{"compound": "pyrite-type RhSe2", "space_group": "Pa-3", "method": "DFT-PBEsol", "E_f [eV/atom]": -0.46}
{"compound": "titanium diarsenide", "space_group": "No. 62", "method": "DFT (r2SCAN)", "magnetization M [μB/atom]": 0.00}
{"compound": "rock-salt zinc(II) oxide", "method": "optB88-vdW", "polycrystalline longitudinal elastic wave velocity v_l [km s⁻¹]": 6.950, "polycrystalline shear wave velocity [km s⁻¹]": 3.684, "Debye temperature Θ_D from the average sound velocity [K]": 570.0, "expt.": "ZnO (P63mc): longitudinal speed of sound = 6.37 km/s (303 K), transverse speed of sound = 2.84 km/s (293 K); ZnO (wurtzite, P63mc): Debye temperature = 416 K (calorimetric, low-temperature limit)"}
{"compound": "alpha-platinum(IV) oxide", "space_group": "No. 186", "system": "2D sheet, number of layers: 3", "method": "PBE+D3(BJ)", "cleavage energy [J/m^2]": 0.48}
{"compound": "Y3Ir", "space_group": "No. 62", "method": "DFT (r2SCAN)", "E_f [eV/atom]": -0.60}
{"compound": "AgAuSn", "space_group": "No. 107", "method": "PET-OMat-S (machine-learned potential)", "E_f [eV/atom]": -0.08}
{"compound": "LiLa4AuO8", "space_group": "Cmmm", "method": "DFT (r2SCAN)", "computed bandgap energy [eV]": 2.11}
{"compound": "Ag2CdO4(001)", "space_group": "No. 88", "system": "against: water", "method": "band alignment (HSE06, as a correction to r²SCAN)", "HSE06 driving force for photocatalytic H₂ evolution at pH 7 [eV]": -0.98, "HSE06 driving force for water oxidation at pH 7 [eV]": 1.90, "limiting driving force for water splitting at pH 7 (HSE06) [eV]": -0.98}
{"compound": "NbIr3", "space_group": "Pm-3m", "method": "PET-MAD-S 1.6 (machine-learned potential)", "V/N [Å^3/atom]": 14.8, "expt.": "volume = 14.75 Å³/atom (diffraction)"}
{"compound": "NaAuTe(11-20)", "space_group": "No. 194", "system": "film thickness 9.4 Å", "method": "HSEsol", "computed direct gap E_g,dir [eV]": 2.861}
{"compound": "LiRhGa2", "space_group": "No. 225", "method": "DFT (r2SCAN)", "density ρ [g/cm^3]": 7.64, "energy relative to competing phases [meV atom⁻¹]": -9, "cohesive energy E_c [eV/atom]": 3.75, "total DOS at the Fermi energy [per eV per atom]": 0.34}
{"compound": "Sr4Pt3Ge5", "space_group": "No. 146", "method": "DFT (r2SCAN)", "density ρ [g/cm^3]": 7.34, "cohesive energy E_c [eV/atom]": 4.49, "total DOS at the Fermi energy [per eV per atom]": 0.36}
{"compound": "B3 beryllium telluride", "system": "+1.6% biaxial strain in (001), no Poisson relaxation", "method": "HSEsol", "computed direct gap E_g,dir [eV]": 4.339, "expt.": "unstrained BeTe (F-43m): smallest direct gap = 4.1 eV (298 K)"}
{"compound": "KGdTe4", "space_group": "No. 125", "method": "r²SCAN+rVV10", "E_f [eV/atom]": -1.10}
{"compound": "half-Heusler MgPdSb", "space_group": "F-43m", "method": "DFT (r2SCAN)", "plasma energy (minimum over polarisation directions) [eV]": 6.27, "flat-surface solar absorptance [%]": 36, "T_vis (daylight, 200 nm thick film) [%]": 12}
{"compound": "KNi2As2", "space_group": "I4/mmm", "system": "wavelength: 633, thickness: 10", "method": "DFT-PBEsol", "average C_abs/V of a small sphere in water (λ = 400–700 nm) [μm² per μm³]": 26.4, "average C_abs/V of a small sphere in water (λ = 700–1350 nm) [μm² per μm³]": 10.7, "imaginary part of the interband dielectric function averaged over 800–2500 nm": 9.5}